At the r²SCAN level, ScIr2Sn2 (space group Pmmn) shows an absorption of a small sphere in water (400 to 700 nm) of 13 μm²/μm³ and an absorption of a small sphere in water (700 to 1350 nm) of 5.7 μm²/μm³.

According to HSE, C10H4N4S4 (space group P21/c) has a theoretical least direct gap of 2.21 eV and a theoretical band gap with spin-orbit coupling of 2.21 eV. Experiment gives it an optical gap of 2.61 eV (powder, diffuse reflectance).